Measurements on Cr2Nb (Fd-3m) find a bulk modulus of 229.4 GPa (experiment quoted from Chu et al. 1995). According to r2SCAN+D3, cubic Laves phase Cr2Nb has a compression modulus of 250 GPa.
According to CHGNet 0.3.0 (machine-learned potential), H8Co3P2O12 (space group P2_1/c, monoclinic) has a compression modulus of 17 GPa.
At the DFT-PBEsol level, ordered Ge0.3Si0.7 (space group I-4m2, tetragonal) shows a compression modulus of 86 GPa.
At the DFT-r2SCAN level, W2Nb5 (space group I4/mmm, tetragonal) shows a compression modulus of 207 GPa.
At the DFT-r2SCAN level, ruthenium ditelluride (RuTe2) (space group Pa-3, cubic) (3 GPa) shows a compression modulus of 136 GPa.
According to PBEsol+D3, ordered Ba0.25Ca0.75O (space group Pm-3m, cubic) has a compression modulus of 104 GPa.
At the DFT-r2SCAN level, Co2Fe2Ge (space group R-3m, rhombohedral) shows a compression modulus of 183 GPa.
According to DFT-r2SCAN, Nd3N2S (space group P-3m1, trigonal) has a compression modulus of 123 GPa.
As measured, Ru4LaP12 (Im-3) has a bulk modulus of 172 GPa (filled skutterudite). At the MS2 level, filled skutterudite Ru4LaP12 shows a compression modulus of 176 GPa.
At the DFT-r2SCAN level, Be4Ti (space group I4/mmm, tetragonal) shows a compression modulus of 126 GPa.
At the DFT-r2SCAN level, Pd2LaSrP2 (space group P-3m1, trigonal) shows a compression modulus of 92 GPa.
At the PET-OMAD-S (machine-learned potential) level, BiSnGa (space group I4mm, tetragonal) shows a compression modulus of 54 GPa.
According to DFT-r2SCAN, AlSiO3 (space group P-31m, trigonal) has a compression modulus of 167 GPa.
At the DFT-r2SCAN level, La6C2O2N (space group C2/m) shows a compression modulus of 85 GPa.
At the DFT-r2SCAN level, RaNiO3 (space group P63/mmc) shows a compression modulus of 95 GPa.
At the DFT-r2SCAN level, ZnAuPdY (space group R3m, rhombohedral) shows a compression modulus of 95 GPa.
At the PET-OMAD-S (machine-learned potential) level, CdSnPAs (space group I212121) shows a compression modulus of 58 GPa.
At the DFT-r2SCAN level, GaPdLaCa (space group Amm2, orthorhombic) shows a compression modulus of 51 GPa.
At the DFT-r2SCAN level, Rh3RuY2Si4 (space group P-4m2, tetragonal) shows a compression modulus of 164 GPa.
At the r2SCAN+U+rVV10 level, Mn2As3O6Cl (space group P2/c) shows a compression modulus of 31 GPa.
According to GFN1-xTB (tight binding), Al2GaAs3 (space group C222, orthorhombic) has a compression modulus of 63 GPa.
At the DFT-r2SCAN level, CoLaSi (space group P4/nmm, tetragonal) shows a compression modulus of 50 GPa.
At the DFT-r2SCAN level, SrIr2O6 (space group P-31m) shows a compression modulus of 105 GPa.
According to DFT-PBEsol, Cu2AuMg (space group I4/mmm, tetragonal) has a compression modulus of 124 GPa.